compound  symmetry  case  functional  paramagnetic Curie temperature θp by energy-mapping analysis with HSE06 [K]  measured
Cr2F5  C2/c  transition: Néel  HSE06 fit to orders  -38  Curie-Weiss temperature -95 K (from the magnetic susceptibility)